At the PET-OMAD-S (machine-learned potential) level, zinc-blende CdSe in F-43m (+1% biaxial strain in the (001) plane) shows an average volume per atom of 28.3 Å3/atom. In experiments on unstrained CdSe (P63mc), the volume is 28.05 Å³/atom (diffraction).
According to r²SCAN+rVV10, Li2SnSe3 in Cc has an average volume per atom of 25.2 Å3/atom. Experiment gives Li2SnSe3 (Cc) a volume of 25.08 Å³/atom (173 K, diffraction).
At the PBEsol level, SrPo6Te2 in P4/nmm shows an average volume per atom of 35.7 Å3/atom.
At the GFN1-xTB (tight binding) level, InAl2PAs2 in P3m1 (-1.5% uniaxial strain along [1-100]) shows an average volume per atom of 23.0 Å3/atom.
According to HSE06, HgSc2O4 in Fd-3m has an average volume per atom of 13.3 Å3/atom.
At the r²SCAN+rVV10 level, TlHg2Br5 in P21/m shows an average volume per atom of 31.6 Å3/atom.
According to r2SCAN, Co(OH)2 in Fdd2 has an average volume per atom of 9.1 Å3/atom.
According to r²SCAN+rVV10, Tl2ZnGeTe4 in I-42m has an average volume per atom of 30.4 Å3/atom.
According to r2SCAN, MnAs2 in Pnnm has an average volume per atom of 18.5 Å3/atom.
At the r2SCAN level, Hf3Bi in I4/mmm shows an average volume per atom of 22.6 Å3/atom.
According to PBE, Pt2Si in I4/mmm (+1.5% uniaxial strain along [100]) has an average volume per atom of 15.9 Å3/atom. Experimentally, unstrained Pt2Si (I4/mmm) has a volume of 15.49 Å³/atom (diffraction).
According to PBE, Mn3Pd2O8 in C2/m has an average volume per atom of 11.4 Å3/atom.
At the r²SCAN+D4 level, ZnI2 in P63mc shows an average volume per atom of 36.2 Å3/atom.
At the PET-OMAD-S+D3(BJ) (machine-learned potential) level, BaMg2Sb2 in P-3m1 (-0.8% biaxial strain in the (0001) plane) shows an average volume per atom of 29.8 Å3/atom. Experimentally, unstrained BaMg2Sb2 (P-3m1) has a volume of 31.92 Å³/atom (diffraction).
According to r2SCAN, Li4BaAl in Cmcm has an average volume per atom of 27.0 Å3/atom.
At the r2SCAN level, Cu3Co3O8 in P-4m2 shows an average volume per atom of 9.6 Å3/atom.
At the HSE06+D3 level, ScAlSe3 in Ama2 shows an average volume per atom of 24.8 Å3/atom.
According to r2SCAN, Mo3Be in Pm-3n has an average volume per atom of 14.1 Å3/atom.
According to optB88-vdW, Cu3Au-type VIr3 has an average volume per atom of 14.1 Å3/atom. When it is measured, the volume is 13.83 Å³/atom (diffraction).
According to r2SCAN, Sc4TaN5 in I4/m has an average volume per atom of 11.1 Å3/atom.
According to r2SCAN, NaRh2H7 in Cmmm has an average volume per atom of 8.1 Å3/atom.
According to PBE+D3(BJ), CsKO in F-43m (ε_biax = +0.8% in the (111) plane) has an average volume per atom of 25.7 Å3/atom.
At the r2SCAN level, Cs2Sn2O3 in P21 shows an average volume per atom of 26.4 Å3/atom. As measured, Cs2Sn2O3 (Pnma) has a volume of 26.63 Å³/atom (diffraction).
At the PBEsol level, fcc Ca in Fm-3m (at 2 GPa) shows an average volume per atom of 36.8 Å3/atom. When Ca (Fm-3m) at ambient pressure is measured, the volume is 43.93 Å³/atom (298 K, diffraction).